[HSE06 hybrid DFT] Al3Cu4Hf (space group P4/mmm, No. 123): theoretical energy gap = 0.0 eV
[r2SCAN meta-GGA] Mg2SiS4 (space group I-42m): theoretical energy gap = 4.1 eV
[evGW0] CdInPS (space group R3m): theoretical energy gap = 1.7 eV
[r2SCAN meta-GGA] Ni3Sm2Si5 (space group Ibam, No. 72) (remark: 4f levels left out): theoretical energy gap = 0.0 eV
[HSE06 hybrid DFT] PdO2 (space group Pnnm, No. 58): theoretical energy gap = 2.1 eV
[HSE06 hybrid DFT] Mn3WO6 (space group R-3): theoretical energy gap = 2.7 eV
[DD-r2SCANH with spin-orbit coupling] CuUVO6 (space group P21/c): theoretical energy gap = 2.4 eV
[r2SCAN meta-GGA] VAlTe2O8 (space group P21/c, No. 14): theoretical energy gap = 3.0 eV [lab value: band gap 2.9 eV (UV-vis diffuse reflectance)]